Computed values

Calculations on PdPtAuTe4 (Imma) with r²SCAN+rVV10 yield a worst-axis resistivity scaling figure of merit ρ_0 × λ of 41.4 ×10⁻¹⁶ Ω m².

Experiment gives TaPd3 (I4/mmm) a volume of 15.01 Å³/atom (diffraction). With optB88-vdW, we obtain for D022 TaPd3 an atomic volume of 15.5 Å3/atom.

Calculations on BaReO4 (I41/a) with r2SCAN yield an absolute value of the spin moment μ_S at the Re site (SOC included) of 0.30 μB.

With r2SCAN, we obtain for PrIrGe (Pnma) a wavelength at the reflectance minimum of 610 nm and a reflectance R(λ_dip) of 43 %.

Calculations on LuPt2Cu3 (R3m) with r2SCAN yield a Fermi-level DOS including spin-orbit effects of 0.34 per eV per atom and a SOC-corrected cohesive energy of 4.93 eV atom⁻¹.

Calculations on ordered W0.75Mo0.25Se1.5S0.5 (P3m1) with r²SCAN+rVV10 yield an atomic volume of 20.0 Å3/atom.

Calculations on the point defect F_Te in Mg2HgTe3 (Cc) (under growth conditions most conducive to the defect, on the 4a site at (0.37, 0.09, 0.12)) with r²SCAN+rVV10 with HSE06 band edges yield a midgap formation energy of 1.44 eV.

With GFN1-xTB (tight binding), we obtain for ordered InAs0.8Sb0.2 (R3m) (at a pressure of 1 GPa) an atomic volume of 28.8 Å3/atom.

Calculations on the point defect S_O (site 2 of 2) in KH4MnO2Cl3 (P-1) (on 1 of 8 sublattice sites) with PBEsol yield a total spin moment per cell of 20 μB and a maximum local spin moment of 4.292 μB.

Calculations on SrSn2Se3 (P-3m1) with HSE06 yield a calculated E_g (direct) of 0.79 eV, a calculated E_g^SOC of 0.73 eV and a calculated smallest direct gap including spin–orbit coupling (SOC) of 0.73 eV.

Calculations on a (110) slab of HgSb2 (I4122) with r²SCAN+rVV10 yield a surface energy per unit area of 0.34 J/m^2.

Calculations on BaPt2Ga5 (Immm) with r2SCAN yield an incompressibility of 72 GPa.